First-principles data

KH3Cl4 (R-3c) | r2SCAN meta-GGA | r2SCAN-calculated gap in the absence of spin-orbit effects: 6.39 eV
Sr2MgMoO6 (C2/m, No. 12) | r2SCAN meta-GGA | r2SCAN-calculated gap in the absence of spin-orbit effects: 2.56 eV [experimental value: Sr2MgMoO6 (I4/m): band gap = 2.7 eV (powder, diffuse reflectance)]
C12H18Cd3N12O2S4 (P-1) | r2SCAN meta-GGA | r2SCAN-calculated gap in the absence of spin-orbit effects: 3.85 eV
NaBaP (P-62m) | r2SCAN meta-GGA | r2SCAN-calculated gap in the absence of spin-orbit effects: 1.24 eV
TlAc(BO3)2 (C2/c, No. 15) | r2SCAN meta-GGA | r2SCAN-calculated gap in the absence of spin-orbit effects: 1.58 eV
Cs2Hg3Br8 (C2/m) | r2SCAN meta-GGA | r2SCAN-calculated gap in the absence of spin-orbit effects: 2.91 eV
AcTeF (P6_3/mmc, No. 194) | r2SCAN meta-GGA | r2SCAN-calculated gap in the absence of spin-orbit effects: 1.75 eV
Na3Li2Br3Cl2 (I4/mmm) | r2SCAN meta-GGA | r2SCAN-calculated gap in the absence of spin-orbit effects: 5.07 eV
Be3WN4 (Pmn2_1, No. 31) | r2SCAN meta-GGA | r2SCAN-calculated gap in the absence of spin-orbit effects: 3.34 eV
RbAsS3 (P2_1, No. 4) | r2SCAN meta-GGA | r2SCAN-calculated gap in the absence of spin-orbit effects: 2.13 eV
C17H14O6S (P-1, No. 2) | r2SCAN meta-GGA | r2SCAN-calculated gap in the absence of spin-orbit effects: 2.84 eV
AcCuSbH (P3m1) | r2SCAN meta-GGA | r2SCAN-calculated gap in the absence of spin-orbit effects: 0.52 eV